First-principles data

According to r²SCAN+U, Ta2VO6 (C2/m) has a magnetization M of 0.00 μB/atom.
At the r²SCAN+U level, monoclinic FeNbO4 (P2/c) (at 600 kelvin) shows a frequency at 50% cumulative lattice thermal conductivity for 100 nm grains of 105 cm⁻¹ and a frequency at 90% cumulative lattice thermal conductivity for 100 nm grains of 337 cm⁻¹.
At the r²SCAN level, Zr4Ru5Al (P4/mmm) shows an ωp of 4.28 eV, a √⟨v_F²⟩ of 6.74 ×10⁵ m/s, a ρλ of 19.7 ×10⁻¹⁶ Ω m², a plasma frequency along the direction where it is lowest of 3.21 eV, a maximum plasma frequency of 4.72 eV and a ρλ along the most favorable axis of 16.3 ×10⁻¹⁶ Ω m².
According to r²SCAN+U+rVV10, FePtCl6·6H2O (P-1) has a μ_0M_s of 0.14 T.
At the HSE06 level, the Sc_Hf-Sr_Hf complex in ferroelectric orthorhombic HfO2 (remark: the host may rearrange around Sc_Hf–Sr_Hf(+2); shallow levels aren't counted) shows a maximum stable defect charge q of 2 e.
At the r²SCAN level, Ba12Pd6Bi (Im-3) shows a B0 of 18 GPa.
At the r²SCAN+rVV10 shifted to the HSE06 gap level, RbBaNbSe4 (P2_1/m) shows a calculated energy difference ΔE (absorption onset minus band gap) of 0.27 eV, a photon energy at which the direct absorption coefficient reaches 10 μm⁻¹ of 2.94 eV, a direct optical absorption coefficient α at λ = 589 nm of 0.00 per μm and an ideal solar cell efficiency η (thickness L = 0.5 μm, direct absorption) of 6.9 %.
At the r²SCAN level, Y2RhIrSi2 (Pmc2_1) shows an imaginary part of the interband dielectric function at 3 eV of 13 and an imaginary part of the interband dielectric function at 5 eV of 7.6.
At the r²SCAN+rVV10 level, CoAl(110) on CoSi(001) shows a W_sep of 3.49 J/m^2, a min(W_sep, 2γ_metal) of 3.49 J/m^2, a θc of 72 ° and an interfacial spacing d of 1.91 Å.
At the rVV10 level, O1-NiO2 (P-3m1) (shear strain of +1.5% between the [11-20] and [0001] directions) (remark: doubtful: it relaxed to a cell whose proportions differ from the given one's by over 8%) shows a lowest zone-center optical phonon frequency (negative if imaginary) of 471.7 cm⁻¹.
According to r²SCAN, Nb5Ir (Cmmm) has a stiffness matrix element C44 of 72.4 GPa, a stiffness matrix element C55 of 106 GPa and a stiffness matrix element C66 of 81.3 GPa.
At the r²SCAN+SOC level, Hf4CuP (P4/mcc) (remark: doubtful: it includes the strain energy of another functional's geometry) shows a ΔHf of -0.57 eV/atom.
At the r²SCAN level, the (11-20) facet of Si4C (R-3m) (thickness t = 7.0 Å) shows a ⟨dNN⟩ of 2.047 Å, a slab thickness d between the centres of the outermost atoms of 6.655 Å and a min. internuclear distance of 1.817 Å.
According to LDA, orthorhombic KNbO3 (-1.6% equibiaxial strain in (010)) has a calculated energy gap of 2.03 eV.
At the MGGAC level, VHfS3Se (P3m1) shows an electronic density of states near the Fermi level (within about 0.2 eV) of 0.227 states/eV per atom, a spin polarisation near the Fermi level of 88.98 % and a maximum local spin moment of 1.405 Bohr magnetons.
At the r²SCAN level, ScAu6Zn5 (Cmmm) shows a width of the hyperbolic region of 0.00 eV and a ⟨ε2^inter⟩ (800–2500 nm) of 55.
According to r²SCAN+SOC, negative charge carriers (e⁻) in TeO2 (P-1) has a maximum PF/τ at 300 K with a Seebeck coefficient of at least 100 μV/K in magnitude of 13 ×10¹⁰ W/(m K² s).
At the r²SCAN+SOC level, p-type conduction in Cu2CdGeTeSe3 (Cm) (remark: The undoped crystal's own electrons and holes change the coefficient by 10 μV/K or more up to 10¹⁸ per cm³ at 300 K, up to 10¹⁹ at 600 K and up to 10²⁰ at 900 K, and the second set's often at heavier doping and lower temperature too. Those values, of which some even have their sign reversed, hang on the gap, and on giving electrons and holes the same relaxation time. r2SCAN usually makes a gap too narrow. HSE06 gives these bands a gap of 0.72 eV) shows a maximum PF/τ at 300 K with a Seebeck coefficient of at least 100 μV/K in magnitude of 6.8 ×10¹⁰ W/(m K² s).
At the HSE06 level, W2MoCo3 (Pmm2) (-2.4% equibiaxial strain in (010)) shows an atomic volume of 12.6 Å³ per atom.
According to r²SCAN+rVV10 with HSE06 band edges, Mg on Al's site in defect chalcopyrite CdAl2Te4 (I-4) (site 2c at 0 0.5 0.25) (remark: further charges may be stable) has a PL band width W(300 K) for electron capture by the 0 state of 0.37 eV.
At the HSE06 level, MgNiF5 (C2/c) shows a calculated energy gap of 3.36 eV.
At the r²SCAN level, ScTiCu4ZnGa (P4/mmm) shows a ΔHf of -0.30 eV/atom.
At the r²SCAN level, titanite-type CaGe2O5 (C2/c) shows a frequency of the strongest IR mode of 313 cm⁻¹, an infrared intensity IIR of the strongest IR-active phonon of 795 km/mol, a total integrated IR intensity of 5630 km/mol and an ωLO,max of 852 cm⁻¹.
According to r²SCAN, YPtZn (Pnma) has a color coordinate L* of 76, a color coordinate a* of 2, a colour coordinate b* of 3 and a chroma (C*ab) of 3.
At the r²SCAN+D3(BJ) level, HfRuI2Br4 (C2/m) (remark: doubtful: the cell and its end members may not have kept one structure) shows an energy of mixing ΔE_mix (reference states: HfRuI6 and HfRuBr6, both in space group P-31m) of 3.076 meV/atom.
At the PBEsol level, a Ti_Ga center in ordered Sc0.25Ga0.5Al0.25N (Cmmm) (1 of 8 replaced) (remark: doubtful: the moment doesn't fit the electron count, so bands are partly filled on this k-mesh) shows a total spin magnetic moment of the cell of 0.515 Bohr magnetons and a maximum local spin moment of 0.242 Bohr magnetons.
According to r²SCAN+U, CaMn4O8 (C2/m) has a stiffness matrix element C11 of 195 GPa, a stiffness matrix element C12 of 54.4 GPa, a stiffness matrix element C13 of 21.0 GPa, a stiffness matrix element C22 of 312 GPa, a stiffness matrix element C23 of 32.5 GPa and a stiffness matrix element C33 of 120 GPa.
At the r²SCAN+rVV10 level, CsSnIBr2 perovskite (P4/mmm) shows a calculated energy gap of 0.25 eV. In the lab, CsSnIBr2 (alloy, Pm-3m) shows a band gap of 1.65 eV (optical absorption onset).
According to r²SCAN+U, MgMn2O4 (I41/a) has a stiffness matrix element C16 of 1.9 GPa.
At the r²SCAN level, Y3InO (P6_3/mmc) shows an atomic volume of 22.4 Å³ per atom.
According to MS-B86bl, TiNb (P-6m2) (1/1 superlattice) has an atomic volume of 17.8 Å³ per atom.
According to r²SCAN+U, CuZnGe2O6 (C2/c) has a nearest-neighbour bond length d(Ge–O) of 1.73 Å, a nearest-neighbour bond length d(Cu–O) of 1.91 Å and a nearest-neighbour bond length d(Zn–O) of 2.04 Å.